Simulation summary

crystal  space group  system  functional  remark  result  experiment
B2NP  Cmm2  at 3 GPa  r2SCAN  -  computed smallest direct gap 0.917 eV  -
zinc-blende GeSi  -  -  PBEsol  doubtful  mean lattice thermal conductivity at 300 K 105.4 W/(m K); mean lattice thermal conductivity at 300 K with a single isotope of each element 143.6 W/(m K)  -
tetragonal CaCl2 (calcium chloride)  P42/nmc  -  r²SCAN+rVV10  -  computed least direct gap 5.33 eV  CaCl2 (Pnnm): band gap 10.5 eV (single crystal, XPS and quantum yield)
cuprite Cu2O  -  -1.5% biaxial strain in the (001) plane  SCAN  -  electron effective mass 0.93 m_e  unstrained Cu2O (cuprite, Pn-3m): electron mass 1 m_e (single crystal, 1.2 K, magneto-absorption up to 32 T with exciton level fit)
trigonal C3NbSi2  P3m1  -  PBE  doubtful: it includes the strain energy of another functional's geometry  formation energy 0.01 eV/atom  -
hexagonal Ba-Ag-Bi compound BaAgBi(10-11) surface  P63/mmc  another cut  r²SCAN+rVV10  -  surface energy 0.87 J/m2  -
hexagonal LaCl3  P63/m  -4.5% biaxial strain in the (0001) plane  PET-OMat-S (machine-learned potential)  -  energy relative to the unstrained cell 15.39 meV/atom; mean in-plane stress, positive in tension -2.065 GPa  -
hcp Re  P63/mmc  -3% biaxial strain in the (10-10) plane  LDA+SOC  doubtful  mean Fermi velocity 4.716 10⁵ m/s  -
orthorhombic Y3GaTe6 (yttrium gallium telluride)  Fdd2  -  HSE06  -  computed least direct gap 1.08 eV  -
KCuPtSe3  Cmcm  -  PBE  -  density 6.18 g/cm³; energy above competing phases 95 meV/atom; cohesive energy 3.44 eV/atom; states at Fermi level 0.35 per eV per atom  -
orthorhombic Mn3FeB4 (manganese iron boride)  Imm2  -  PBE  -  density 6.64 g/cm³; energy above competing phases 9 meV/atom; cohesive energy 5.66 eV/atom; states at Fermi level 0.54 per eV per atom  -
cubic AsAuBr6Cs2  Fm-3m  -  RPBE  -  computed band gap 0.00 eV  -
Si supercell with 2 Pt and 2 H inserted (structure 507383)  -  -  Ours   (PBEsol)  -  energy from the start -1.54 eV  -
tetragonal BaLa5Sb3 (barium lanthanum antimonide)  I4/mmm  -  PBE  -  formation energy -0.89 eV/atom  -
cubic GeH4  I213  -  r²SCAN+rVV10  -  computed least direct gap 1.47 eV  -
orthorhombic LuNiSi (lutetium nickel silicide)  Pnma  -  r2SCAN  -  formation energy -0.87 eV/atom  -
Tl5TaO5  Cmc21  -  r2SCAN  -  density-of-states mass of the electrons 0.91 mₑ; electron mass in the lightest direction 0.81 mₑ; electron mass in the heaviest direction 1.03 mₑ; electrons' distance to the next band at their edge 0.63 eV; density-of-states mass of the holes 1.18 mₑ; hole mass in the lightest direction 0.88 mₑ  -
trigonal VWP2 (vanadium tungsten phosphide)  P-3m1  -  r²SCAN, for the best-conducting or the mean polarisation  -  energy of the lowest plasmon for the best-conducting or the mean polarisation 23.05 eV  -
cubic LiZnSb (lithium zinc antimonide)  F-43m  -  r²SCAN+rVV10  -  volume 21.0 Å³/atom  -
hexagonal K-Na-Pd compound KNaPd  P63/mmc  -  r2SCAN  -  computed band gap 0.00 eV  -
rhombohedral Cd2IP  R3m  -1.5% biaxial strain in the (0001) plane  PET-OMat-S+D3(BJ) (machine-learned potential)  -  lowest optical phonon at the zone centre (negative if imaginary) 20.82 cm⁻¹  -
tetragonal Ti-Mn-Cu compound Ti2MnCu  P4/mmm  H at an interstitial site  r2SCAN  -  binding energy of one added H atom 0.34 eV; volume that one added H atom takes up 2.3 Å³; change of the cell's net moment with one H atom added 0.00 μB  -
tetragonal W-Ta compound W7Ta  P-4m2  -  GFN1-xTB (tight binding)  -  elastic constant C11 702.9 GPa; elastic constant C12 100.2 GPa; elastic constant C13 100.1 GPa; elastic constant C33 731.5 GPa; elastic constant C44 0.15 GPa  -
cubic Ba3SrF8 (barium strontium fluoride)  Pm-3m  -  PBEsol  -  birefringence (extraordinary less ordinary index) 0.000  -
trigonal BaZnI (barium zinc iodide)  P-3m1  -  r²SCAN+rVV10  -  least plasma energy over polarisations 0.23 eV; share of sunlight that a flat surface absorbs 65 %; plasmonic quality −ε1/ε2 at 633 nm 0.00; reflectance at 633 nm 41 %  -
tetragonal LiMn4GaAs4 (lithium manganese gallium arsenide)  I-42m  -  r²SCAN+rVV10  -  largest atomic moment 3.92 μB; magnetisation 0.00 T; lead of parallel spins over the best other order -451 meV per magnetic atom  -
tetragonal BaFNaTe  P4/nmm  -  r2SCAN  -  volume 27.6 Å³/atom  -
half-Heusler GePdTi  -  -  PET-OMat-S (machine-learned potential)  -  lowest optical phonon at the zone centre (negative if imaginary) 202.6 cm⁻¹; mean lattice thermal conductivity at 300 K 23.18 W/(m K); mean lattice thermal conductivity at 300 K with a single isotope of each element 24.94 W/(m K)  -
rhombohedral B2Mg2O  R-3m  -  r2SCAN  -  magnetic moment 0.00 μB/atom  -
tetragonal AsOYZn  P4/nmm  -  r2SCAN  -  electronic permittivity by r2SCAN 8.84  -
orthorhombic Ta2TiC3 (tantalum titanium carbide)  Immm  -  PBEsol  -  density of states within about 0.2 eV of the Fermi level 0.301 states/eV per atom; shear modulus (Hill average) 227.5 GPa; Young's modulus (Hill average) 551.4 GPa; Poisson's ratio (Hill average) 0.212; longitudinal speed of sound in a polycrystal 7.326 km/s; transverse speed of sound in a polycrystal 4.430 km/s  -
hexagonal BaCa3Te4 (barium calcium telluride)  P63/mmc  -  r²SCAN+rVV10  -  density-of-states mass of the electrons 1.18 mₑ; electron mass in the lightest direction 0.42 mₑ; electron mass in the heaviest direction 0.53 mₑ; electrons' distance to the next band at their edge 0.24 eV; density-of-states mass of the holes 0.55 mₑ; hole mass in the lightest direction 0.21 mₑ  -